Simulation summary

compound, symmetry, case, theory, cell volume per atom [Å^3/atom], measured
Sn6Br5Cl7, Amm2, -, r2SCAN+rVV10, 33.1, -
Rb2BeH4, Pnma, -, r²SCAN, 16.5, -
YbFe2, #194, -, r²SCAN, 16.9, -
(SF3)(BF4), #36, -, r2SCAN+rVV10, 14.7, (SF3)(BF4) (Pnma): volume = 13.77 Å³/atom (diffraction)
TaMnGe, P-62m, -, GGA-PBEsol, 14.0, -
C6H6N2O2Te, #2, pressure: 1 GPa, HSE06+D3(BJ), 10.7, -
SrMn2O6, P-31m, -, r2SCAN+U, 12.6, -
CaMgZnSi2, I-4m2, -, HSE, 19.8, -